[r2SCAN+rVV10] KCNS(010) surface (Pbcm), film thickness 16.4 Å: surface IP = 6.2 eV
[hybrid DFT (HSE06)] AlN, Al monovacancy paired with a Ga-on-Al substitution (remark: Ga_Al–v_Al can rearrange into a lower defect; v_Al can rearrange into a lower defect): pair binding energy (E_F at the VBM, energy released on pairing) = 0.01 eV, pair binding energy (E_F at midgap, energy released on pairing) = 0.02 eV, pair binding energy (E_F at the CBM, energy released on pairing) = 0.00 eV, pair binding energy (neutral defects, energy released on pairing) = 0.01 eV
[HSE06 with r2SCAN's spin-orbit shift] 1L-antimony telluride/1L-bismuth telluride: calculated band gap E_g of Sb2Te3 = 0.718 eV
[HISS+SOC] stannite-type SnZnCu2S4, Au-on-Cu substitution, 1 of 10 replaced: calculated maximum bandgap in the neighbourhood of the Fermi energy = 1.692 eV, calculated E_gap (HOMO-LUMO) = 1.692 eV
[r2SCAN+U + SOC] WAlO4 (C2/m), hole transport (remark: The holes are so heavy that they may hop rather than move in bands, which the calculation assumes): S (600 K, doping 1e+18 cm⁻³) = 835 μV K⁻¹, S (600 K, doping 1e+19 cm⁻³) = 636 μV K⁻¹, S (600 K, doping 1e+20 cm⁻³) = 438 μV K⁻¹, S (600 K, doping 1e+21 cm⁻³) = 235 μV K⁻¹
[hybrid DFT (HSE06)] Ag2LiF6 (P3): calculated direct band gap = 2.04 eV
[r2SCAN+rVV10] C6H8B2O4 (P-1): minimum H–O interatomic distance = 0.98 angstrom, minimum C–H interatomic distance = 1.08 angstrom, minimum B–O interatomic distance = 1.37 angstrom, C–C nearest-neighbor distance = 1.39 angstrom
[r2SCAN+SOC] Al2AgAsSe2 (I-4m2): ΔH_f = -0.7 eV atom⁻¹
[hybrid DFT (HSE06)] beta-Ga2O3 (C2/m): calculated direct band gap = 4.17 eV, calculated band gap including spin-orbit coupling = 4.17 eV, D_calc = 5.91 g/cm^3, energy relative to competing phases = -315 meV per atom [experiment: smallest direct gap 4.9 eV (β, ARPES), band gap 4.85 eV (beta, monoclinic), density 5.88 g/cm³ (beta)]
[DFT (r2SCAN)] Ti6BaO13 (P-1): average electron effective mass = 5.70 m_e
[DFT (r2SCAN)] CrNdB4(021) surface (Cmmm): E_surf = 2.5 J/m²
[DFT (r2SCAN)] ZrTi3 (Pmm2): ΔH_f = 0.1 eV atom⁻¹
[DFT (PBEsol)] CdPbSTe (R3m), at 0.5 GPa: mean atomic volume = 26 A^3/atom
[r2SCAN+rVV10] C14H18Cl2CrN2 (P-1): electric field gradient V_zz at N = -5.84 ×10²¹ V/m², electric field gradient asymmetry η at the nitrogen nucleus = 0.12, absolute value of the nuclear quadrupole coupling constant of nitrogen = 2.89 MHz, highest nuclear quadrupole resonance frequency of nitrogen = 2.25 MHz, electric field gradient V_zz at Cr = 5.45 ×10²¹ V/m², electric field gradient asymmetry η at the chromium nucleus = 0.39
[r2SCAN + SOC] BaMoO4 (I41/amd), electrons: S (300 K, doping 1e+18 cm⁻³) = -509 μV K⁻¹, S (300 K, doping 1e+19 cm⁻³) = -313 μV K⁻¹, S (300 K, doping 1e+20 cm⁻³) = -136 μV K⁻¹, S (300 K, doping 1e+21 cm⁻³) = -35 μV K⁻¹
[r2SCAN+rVV10] InCuRbBr6 (P1): energy above the convex hull = 49 meV per atom, energy of cohesion = 2.84 eV atom⁻¹, D_calc = 4.24 g/cm^3